Q: What does r²SCAN+D4 give for NOBrF6 (R3)?
A: The ρ_calc is 2.83 g/cm^3 and the energy relative to competing phases is 12 meV atom⁻¹.

Q: What does DFT (r2SCAN) give for body-centered tetragonal indium ((110)-plane biaxial strain: +1.5%)?
A: The e-ph coupling constant is 1.105 and the electron mean free path at room temperature is 8.001 nm.
Measurements on unstrained In (fct, I4/mmm) find an electron–phonon coupling constant of 0.834 (tunnelling spectroscopy).

Task: estimate the DFT (r2SCAN) result for In2K (Imma).
Answer: calculated band gap 0.00 eV

Task: estimate the DFT (PBE) result for Ga2Au (Fm-3m).
Answer: incompressibility 70 GPa

Task: estimate the DFT (PBE) result for Zr5Ga3 (I4/mcm).
Answer: ρ_calc 6.79 g/cm^3, energy relative to competing phases 49 meV atom⁻¹, cohesive energy per atom 5.33 eV atom⁻¹ and DOS at the Fermi level 1.45 per eV per atom

Q: What does hybrid DFT (HSE06) give for AlLiGe2As4 (I-4)?
A: The calculated band gap is 1.32 eV.

Task: estimate the r²SCAN+rVV10 result for antifluorite Rb2S (Fm-3m) (at 4 GPa).
Answer: calculated band gap 2.58 eV

Q: What does HSE06 with spin-orbit coupling give for La2PbS4 (P-4)?
A: The calculated band gap is 2.04 eV.

Task: estimate the DFT (r2SCAN) result for SnPdAc (Imm2).
Answer: formation energy per atom -0.93 eV atom⁻¹

Q: What does DFT (PBEsol) give for Al2LaGe2 (P-3m1)?
A: The formation energy per atom is -0.50 eV atom⁻¹.

Task: estimate the GFN1-xTB (tight binding) result for ordered CuI0.75Br0.25 (P-43m).
Answer: incompressibility 53 GPa

Q: What does DFT (r2SCAN) give for RuIrInSn3 (Pmm2)?
A: The formation energy per atom is -0.15 eV atom⁻¹.

Task: estimate the DFT (PBE) result for ordered Cd0.5Zn0.5S (P-4m2).
Answer: formation energy per atom -0.72 eV atom⁻¹

Q: What does DFT (r2SCAN) give for Cu2TlSe2 (I4/mmm)?
A: The twice the first moment of the Eliashberg function α²F(ω) in r2SCAN is 49 meV² and the logarithmic average phonon frequency ω_log in r2SCAN is 9.1 meV.

Task: estimate the DFT (r2SCAN) result for PtRhSi2 (P21/m).
Answer: incompressibility 205 GPa

Task: estimate the DFT (PBEsol) result for wurtzite zinc telluride.
Answer: mh* (harmonic average over directions) 0.225 m₀
Measurements on ZnTe (F-43m) find a hole mass of 0.68 m_e.

Task: estimate the r²SCAN+rVV10 result for MnCu3As (P4/nmm).
Answer: ρ_calc 8.06 g/cm^3, cohesive energy per atom 3.93 eV atom⁻¹ and DOS at the Fermi level 0.279 per eV per atom

Q: What does PET-MAD-S 1.6+D3(BJ) (machine-learned potential) give for a sheet of KYF2I2 (R3m) (1 layer)?
A: The cleavage energy Ecl is 0.64 J/m².

Task: estimate the DFT (r2SCAN) result for Na2Ge3P3 (C2/m).
Answer: V/N 22.6 Å³ per atom

Task: estimate the PBE+D3(BJ) result for calcite calcium carbonate.
Answer: V/N 12.4 Å³ per atom
As measured, it has a volume of 12.29 Å³/atom (298 K, diffraction).

Task: estimate the DFT (r2SCAN) result for Nb2BaO5 (Cmmm).
Answer: minimum plasma energy over polarizations 2.30 eV and α_sol (flat surface) 50 %

Task: estimate the DFT (PBE) result for germanium disulfide-II.
Answer: calculated band gap 2.46 eV
When GeS2 (phase not stated) is measured, the band gap is 3.4 eV.

Task: estimate the DFT (r2SCAN) result for AlRu2Ti (P4/mmm).
Answer: DOS within ~0.2 eV of EF 0.577 states/eV per atom and average Fermi velocity 4.376 10⁵ m/s

Task: estimate the DFT (PBEsol) result for ordered Zn0.5Hg0.5Se (P3m1).
Answer: frequency of the lowest Γ-point optical mode (negative values denote imaginary frequencies) 28.87 cm^-1

Q: What does DFT (r2SCAN) give for PtRh2O4 (P-3m1) (remark: the magnetic order is undecided)?
A: The maximum local moment m_max is 0.23 Bohr magnetons, the magnetisation μ0M is 0.14 T, the magnitude of the spin polarization at the Fermi level is 87 % and the energy advantage of parallel spin alignment over the best alternative arrangement is 0.0 meV per magnetic atom.

Task: estimate the r²SCAN+U result for FeBeF5 (C2/c).
Answer: energy relative to competing phases 18 meV atom⁻¹

Q: What does HSE06@PBE give for WMoS2Se2 (P3m1) (+1.2% biaxial strain in the (0001) plane)?
A: The calculated minimum vertical band gap is 1.973 eV.
When WMoS2Se2 (alloy, P63/mmc) is measured, the optical gap is 1.74 eV (nanostructure, UV-Vis absorbance).

Task: estimate the DFT (PBEsol) result for B1 hafnium nitride (external pressure of 6 GPa).
Answer: incompressibility 319 GPa
As measured, HfN (Fm-3m) at ambient pressure has a bulk modulus of 260 GPa.

Q: What does DFT (r2SCAN) give for Ga3InAu4Na (C2)?
A: The V/N is 22.0 Å³ per atom.

Task: estimate the r²SCAN+rVV10 result for CrTlS2 (R3m).
Answer: ρ_calc 6.54 g/cm^3, energy relative to competing phases 1 meV atom⁻¹ and cohesive energy per atom 3.92 eV atom⁻¹

Task: estimate the BLYP result for double perovskite Ba2MgWO6 (Fm-3m).
Answer: V/N 14.2 Å³ per atom
As measured, Ba2MgWO6 (Fm-3m) has a volume of 13.35 Å³/atom (diffraction).

Q: What does PET-OMAD-S (machine-learned potential) give for LiRhAl2 (Fm-3m)?
A: The Hill shear modulus is 55.68 GPa, the E_VRH is 144.0 GPa, the second-order elastic constant C11 is 147.9 GPa, the second-order elastic constant C12 is 100.3 GPa, the second-order elastic constant C44 is 97.15 GPa and the νH is 0.293.